Task: estimate the HSE06@PBE result for BrO3Rb [R3m, rhombohedral].
Answer: calculated smallest direct gap 5.244 eV

Q: What does r²SCAN give for Ga2NI [P-6m2]?
A: The density of states within about 0.2 eV of the Fermi level is 0.154 states/eV per atom.

Q: What does r²SCAN give for P2S4Se2Ti [Fdd2, orthorhombic]?
A: The density is 2.62 g/cm³, the energy above competing phases is 5 meV/atom and the cohesive energy is 3.78 eV/atom.

Task: estimate the rSCAN result for vacancy-ordered double perovskite Cl6Rb2Sn [Fm-3m, cubic] (remark: doubtful: it includes the strain energy of another functional's geometry).
Answer: formation energy -1.74 eV/atom
As measured, it has a formation enthalpy of -1529 kJ/mol (powder, 298 K, solution calorimetry).

Task: estimate the PBEsol+DMFT at 600 K with a fixed double counting result for VCo5PdPt [Amm2] (double counting: fixed, kelvin: 600).
Answer: magnetic ions' share of the states at the poorer edge of the gap by DMFT, taken as 0 if there is no gap or a wide band sets it 0.0 %

Q: What does HSE06 give for CCuNaO3 [Ibca, orthorhombic]?
A: The calculated least direct gap is 3.88 eV.

Q: What does r²SCAN give for Pb3ScCl9 [R-3]?
A: The calculated least direct gap is 4.03 eV.

Task: estimate the PBEsol result for rutile O2Sn (ε_biax = -3% in the (001) plane).
Answer: lowest optical phonon at the zone centre (negative if imaginary) 64.64 cm⁻¹, mean lattice thermal conductivity at 300 K 32.86 W/(m K), lattice thermal conductivity across the c axis at 300 K 29.73 W/(m K), lattice thermal conductivity along the c axis at 300 K 39.12 W/(m K) and mean lattice thermal conductivity at 300 K with a single isotope of each element 34.23 W/(m K)
In experiments on unstrained O2Sn (P42/mnm), the thermal conductivity is 30.4 W/(m K) (328 K) and the thermal conductivity is 98 W/(m K) (along c, 300 K). In experiments on unstrained O2Sn (rutile, P42/mnm), the thermal conductivity is 55 W/(m K) (in the basal plane).

Q: What does PET-OMAD-S (machine-learned potential) give for half-Heusler LiMgP?
A: The longitudinal speed of sound in a polycrystal is 7.416 km/s, the transverse speed of sound in a polycrystal is 4.591 km/s and the elastic Debye temperature is 578.1 K.

Task: estimate the r²SCAN result for H4ScTb [P4/mmm, tetragonal].
Answer: density 5.52 g/cm³ and states at Fermi level 0.226 per eV per atom

Task: estimate the PBEsol result for SSiTi [P4/nmm, tetragonal].
Answer: logarithmic mean energy of the phonons that couple 32.1 meV and product of λ and the phonons' mean square energy 175 meV²

Q: What does r²SCAN give for Rb3LuF6 [C2/c]?
A: The formation energy is -3.54 eV/atom.

Task: estimate the r²SCAN result for SbTe3Th4 [Im-3m, cubic].
Answer: share of sunlight that a flat surface absorbs 52 %, plasmonic quality −ε1/ε2 at 800 nm 0.13, reflectance at 800 nm 52 %, transmittance of daylight through a film 10 nm thick 36 %, contrast of the reflectance between polarisations at 800 nm 0 points and ratio of the second-greatest to the greatest of the three principal plasma energies 1

Task: estimate the PET-MAD-S 1.6+D3(BJ) (machine-learned potential) result for B1 OSr (ε_biax = +1% in the (111) plane).
Answer: energy relative to the unstrained cell 1.809 meV/atom and mean in-plane stress, positive in tension 1.745 GPa

Task: estimate the r2SCAN+rVV10 result for AgBr3Pb [R-3, rhombohedral].
Answer: density 5.91 g/cm³ and cohesive energy 2.91 eV/atom

Task: estimate the r²SCAN result for Cu2K3S3 [P-62m, hexagonal].
Answer: density 2.93 g/cm³, energy above competing phases 8 meV/atom, cohesive energy 3.33 eV/atom and states at Fermi level 0.34 per eV per atom